Simulation summary

HSE06 predicts that electrons in the conduction band of ordered Hf0.875Ti0.125O2 (space group P-1, No. 2) (remark: The electrons are so heavy that they may hop rather than move in bands, which the calculation assumes) has a Seebeck coefficient at 600 K (doping 1e+18 per cm³) of -794 μV/K, a Seebeck coefficient at 600 K (doping 1e+19 per cm³) of -595 μV/K, a Seebeck coefficient at 600 K (doping 1e+20 per cm³) of -397 μV/K and a Seebeck coefficient at 600 K (doping 1e+21 per cm³) of -195 μV/K.
r2SCAN gives Hf4N2Rh (space group Cmcm, No. 63) a states at Fermi level with spin-orbit coupling of 0.38 per eV per atom and a cohesive energy with spin-orbit coupling of 6.97 eV/atom.
r2SCAN gives IrPPt (space group P21/c, No. 14) a states at the Fermi level per eV per atom of its element (Ir 5d) of 0.32, a states at the Fermi level per eV per atom of its element (Pt 5d) of 0.19 and a states at the Fermi level per eV per atom of its element (P 3p) of 0.13.
r2SCAN+rVV10 gives Pnma SrNbO3(100) on P2/c YTaO4(001) (remark: this method failed a lab check: work of separation) a work of separation of 1.90 J/m².
r2SCAN predicts that NbO2 (space group P21/c, No. 14) has a bulk modulus of 225 GPa. Experiment gives NbO2 (tetragonal, I41/a) a bulk modulus of 234.55 GPa (298 K, isothermal, Hill average from single-crystal constants, ultrasonic pulse).
r2SCAN gives ordered K0.5Na0.5C (space group Pnma, No. 62) an electron density of states mass of 2.3 m_e, an effective density of conduction states at 300 K of 8.7e+19 per cm³, a distance to the next conduction band of 0.00 eV, a hole mass of 2.8 m_e, a hole density of states mass of 5.8 m_e and an effective density of valence states at 300 K of 3.5e+20 per cm³.
PBEsol predicts that Ti3Mn3N (space group Fd-3m) has a net magnetic moment of 0.0 μB per atom.
r2SCAN predicts that Ag2Ga7Zn2 (space group C2/c, No. 15) has a mean Bader basin volume (Ag) of 19.8 Å³, a mean Bader basin volume (Zn) of 15.0 Å³ and a mean Bader basin volume (Ga) of 18.5 Å³.
r2SCAN gives Al2CuMgPt4 (space group R-3m, No. 166) a states at the Fermi level of 0.41 per eV per atom.
r2SCAN gives orthorhombic perovskite O3ScSm a volume of 13 Å³ per atom. Experiment gives O3ScSm (Pnma) a volume of 12.70 Å³/atom (diffraction).
r2SCAN predicts that FeGa2Y6 (space group P-62m, No. 189) has a shear modulus of 27.4 GPa, a Young's modulus of 70.7 GPa, a Poisson ratio of 0.29, a density of 5.18 g/cm³, a hydrostatic bulk modulus of 56.5 GPa and a universal anisotropy index of 0.54.
r2SCAN gives O3TiZr2 (space group P-6, No. 174) a formation energy of -2.8 eV per atom.
r2SCAN predicts that Hf3B3C (space group Cmcm) has a formation energy of -1.0 eV per atom.
PET-MAD-S 1.6 (machine-learned potential) gives AuTa (space group Cmme, No. 67) (remark: doubtful: it relaxed to a cell whose proportions differ from the given one's by over 8%) a volume of 18 Å³ per atom.
r2SCAN gives C4FeYb2 (space group Ibam, No. 72) a nearest neighbours (C–C) of 1.33 Å, a nearest neighbours (Fe–C) of 2.01 Å and a nearest neighbours (Yb–C) of 2.38 Å.
HSE06 predicts that hexagonal Co3N (-1.5% biaxial strain in the (11-20) plane) has a largest spin moment on one atom of 1.417 μB.